CaPb$_{3}$Se$_{4}$ (Pm$\bar{3}$m), compare: mixture by RPBE => GGA-RPBE atomic volume 30.40 Å3/atom, energy of formation E$_{f}$ at the RPBE level -0.880 eV/atom
rock-salt SrTe by HSE06 => computed min. direct gap 3.29 eV, ρ 4.76 g cm⁻³ [experiment: smallest direct gap 3.6 eV (optical spectroscopy), density 4.83 g/cm³ (rock-salt)]
Mn$_{4}$Al (P2$_{1}$/m) by r²SCAN => net magnetic moment μ 0.0 μB/atom
Ge$_{2}$SbGaTe$_{5}$ (P3m1), Si substitutional on Sb, 1 in 4 by SevenNet-0 (machine-learned potential) (remark: doubtful: it includes the strain energy of another functional's geometry) => energy of substitution 0.7 eV
Li$_{4}$P (P$\bar{6}$m2) by r²SCAN => formation energy -0.5 eV/atom
CeTa$_{3}$PtB$_{4}$ (Imm2) by PBE => ρ 12.92 g cm⁻³, energy above the lowest-energy combination of other phases 117 meV per atom, cohesive energy per atom 7.32 eV/atom, DOS at E$_{F}$ 0.41 per eV per atom
1T-SnSe$_{2}$, two-dimensional (2D) nanosheet, 1 layer by PET-OMat-S+D3(BJ) (machine-learned potential) => cleavage energy 0.4 J/m^2
Ru$_{3}$Ag (P4/mmm) by MACE-MPA-0 (machine-learned potential) (remark: without LO-TO splitting) => highest phonon wavenumber at q = 0 (without LO–TO splitting) 157 cm^-1
4H-SiC, doped with 10^18.4 cm⁻³ Al, grown at 2100 °C with anion share 1 and 10^−1 bar of hydrogen, annealed at 1200 °C by VASP (PBEsol with hybrid band edges) (remark: hydrogen from H2 or its compound with the anion, whichever gives it the lower chemical potential) => log₁₀ of the free-hole density n$_{h}$ in cm⁻³ 16.16, decimal logarithm of the compensation charge density in cm⁻³ 14.85, supersaturation Δμ -1.41 eV
Ti$_{8}$C$_{5}$ (R$\bar{3}$m), neutral C monovacancy (site 3 of 3), 26-atom cell, C-rich by r²SCAN (remark: doubtful: it includes the strain energy of another functional's geometry) => formation enthalpy 2.3 eV
RbBa$_{2}$IO$_{6}$ (Fm$\bar{3}$m) by HSE06 => computed min. direct gap 4.96 eV
NaReP$_{2}$ (P6$_{3}$/mmc) by an independent-particle absorption spectrum (r2SCAN+rVV10, shifted to G0W0's gap) => optical anisotropy Δn (1064 nm) 1.099, refractive index n (λ = 1064 nm) 3.90, computed blueshift of the optical absorption onset from the electronic band gap 0.05 eV
ThIrSb (F-43m) by HSE06 => computed band-gap energy 1.1 eV
Si$_{3}$P$_{2}$ (Imma) by r²SCAN => ρ 2.16 g cm⁻³, cohesive energy per atom 4.26 eV/atom
Heusler Ni$_{2}$CuSb by r²SCAN => volume per atom 13 Å3/atom
SrUF$_{6}$ (P4$_{2}$/m) by r2SCAN+rVV10 => ρ 6.05 g cm⁻³, cohesive energy per atom 5.79 eV/atom